Q: What does DFT-HSE06 give for ScRh2PtB [P4/mmm]?
A: The calculated band gap is 0.00 eV.

Task: estimate the DFT-HSE06 result for Tl4Cd3F10 [I4/mmm].
Answer: calculated band gap 5.01 eV

Q: What does DFT-r2SCAN give for Y6Fe2Cu [Immm]?
A: The calculated band gap is 0.00 eV.

Task: estimate the DFT-HSE06 result for AgScV2Te4 [P2/m].
Answer: calculated band gap 1.05 eV

Q: What does TASK give for CsGaTe2 [Ama2]?
A: The calculated band gap is 2.49 eV.

Q: What does DFT-HSE06 give for CaAsO2Cl [P2_1/m]?
A: The calculated band gap is 4.79 eV.

Task: estimate the DFT-HSE06 result for BP [P63/mmc] (-1.5% biaxial strain in the (0001) plane).
Answer: calculated band gap 1.11 eV
Experimentally, unstrained BP (F-43m) has a band gap of 2.0 eV (300 K).

Task: estimate the LDA (VWN) result for La5Y3Sb8 [R-3m] (+2.25% biaxial strain in the (0001) plane).
Answer: calculated band gap 0.00 eV

Task: estimate the DFT-r2SCAN result for Ca2Cu3InGa4 [P-4m2].
Answer: calculated band gap 0.00 eV

Q: What does revTPSS give for In4NPAs2 [Pmm2]?
A: The calculated band gap is 0.00 eV.

Task: estimate the DFT-HSE06 result for Na3Nd2AcTe6 [C2/m] (remark: 4f levels left out).
Answer: calculated band gap 1.93 eV

Task: estimate the DFT-HSE06 result for RbKMg2Sb2 [P4mm].
Answer: calculated band gap 1.76 eV

Q: What does r2SCAN+D3(BJ)-ATM give for orthorhombic zinc silicon nitride [Pna2_1]?
A: The calculated band gap is 3.87 eV.

Task: estimate the HSEsol result for Ge5Si3O16 [Cmmm].
Answer: calculated band gap 5.16 eV

Task: estimate the r2SCAN+rVV10 result for Ba2SeS [R-3m].
Answer: calculated band gap 2.36 eV

Q: What does DFT-HSE06 give for BaSr2PbBr8 [Pmmm]?
A: The calculated band gap is 4.57 eV.